r²SCAN+rVV10 run on P-1 Te3SeO8(001) on P-3m1 HfS2(0001) finished: work of separation = 0.218 J/m², shortest distance across = 3.11 Å, interface dipole = -0.00566 eV
r2SCAN run on orthorhombic Ca2Co2AlC (#71) finished: plasma frequency = 2.62 eV, rms Fermi velocity = 3.02 ×10⁵ m/s, resistivity times mean free path = 24.1 ×10⁻¹⁶ Ω m², lowest plasma frequency = 0.84 eV, highest plasma frequency = 3.29 eV, resistivity times mean free path along best axis = 16.8 ×10⁻¹⁶ Ω m²
r²SCAN+U run on rhombohedral CoGa2TiO6 (#146) finished: energy above hull = 63 meV/atom, density = 5.68 g/cm³
r²SCAN shifted to the HSE06 gap run on trigonal CdGaIO6 (#163) finished: onset of direct absorption at 1 per μm = 4.02 eV, calculated onset above band gap = 0.59 eV, onset of direct absorption at 10 per μm = 4.92 eV, direct absorption at 589 nm = 0.00 per μm, efficiency of an ideal solar cell 0.5 μm thick by direct absorption = 0.1 %
r2SCAN run on BaGaSn (P3m1) finished: volume = 32.0 Å³/atom
r²SCAN+rVV10 run on Rb2AgInCl6 double perovskite (#225) finished: highest NQR line (Cl) = 13.3 MHz
r2SCAN run on SrxBa1−xO2 (x = 0.257) (#139), random alloy finished: mixing energy = 8.4 meV/atom, interaction parameter = 0.132 eV per shared site, density = 5.40 g/cm³, volume above Vegard's law = 1.1 %
HSEsol run on trigonal BaLa4Ti4O15 (#158) finished: calculated least direct gap = 4.63 eV, calculated band gap with spin-orbit coupling = 4.56 eV, density = 6.35 g/cm³, energy above competing phases = 13 meV/atom [experiment: BaLa4Ti4O15 (P-3c1): band gap = 3.85 eV (powder, diffuse reflectance onset)]
BEEF-vdW run on tetragonal NiCu2 (#139) finished: lowest optical phonon at the zone centre (negative if imaginary) = 150.3 cm⁻¹
r²SCAN+rVV10 run on amorphous HfO2-SiO2-La2O3 (21.9 mol% SiO2 and 9.3 mol% La2O3, balance HfO2) (remark: a learned potential made the glass) finished: density = 7.573 g/cm³, Young's modulus = 125.063 GPa, mean coordination of the cations = 6.119, mean bond length = 2.134 Å, formation energy = -3.596 eV/atom
r2SCAN run on tetragonal NaNpW2O8 (#82), 237Np Mössbauer spectrum finished: isomer shift against NpAl2 (Np) = 31 mm/s
r²SCAN+rVV10 run on monoclinic La6Si2BiTe3 (#12) finished: interband ε2 (3 eV) = 9.5, interband ε2 (5 eV) = 9.2
r²SCAN+U run on triclinic K2Cu3CoF12 (#2) finished: quadrupole coupling size (Co) = 109 MHz, highest NQR line (Co) = 23.2 MHz
r2SCAN run on (010) monoclinic Zr2Ni7 surface (#12), Zr2Ni termination above 2 Ni finished: work function = 3.87 eV
r2SCAN run on Ba2InSn8 (P-1) finished: calculated band gap with spin-orbit coupling = 0.00 eV
r2SCAN run on Ta6CoRu5 (C2/m) finished: states at Fermi level with spin-orbit coupling = 0.55 per eV per atom, cohesive energy with spin-orbit coupling = 7.05 eV/atom